HfTaAl6 [P4/mmm] / r²SCAN / mean atomic volume 16.3 Å3/atom
Nd2ThPN5 [I4/mcm] / r²SCAN / mean atomic volume 13.4 Å3/atom
LiCa3O [Pm-3m] / r²SCAN / mean atomic volume 24.2 Å3/atom
MgS [P63/m] / r2SCAN+rVV10 / mean atomic volume 27.1 Å3/atom [lab value: MgS (Fm-3m): volume = 17.61 Å³/atom (diffraction)]
AgCu2Al [Pmm2] / r2SCAN+rVV10 / mean atomic volume 13.5 Å3/atom
Mg8Ir2Cu [C2/m] / r²SCAN / mean atomic volume 17.8 Å3/atom
Sc3Cu2 [P-3m1] / r2SCAN+SOC / mean atomic volume 19.5 Å3/atom
ordered Zr2.5Ti0.5N [P2/m] / r²SCAN / mean atomic volume 17.5 Å3/atom
defect chalcopyrite ZnIn2Te4 / revPBE / mean atomic volume 36.8 Å3/atom
Mg3Ir2Ga [Fd-3m] / r²SCAN / mean atomic volume 16.8 Å3/atom
Ti6SnPb [Amm2] / GGA-PBEsol / mean atomic volume 17.6 Å3/atom
FeCrWO6 [P312] / r2SCANh / mean atomic volume 10.0 Å3/atom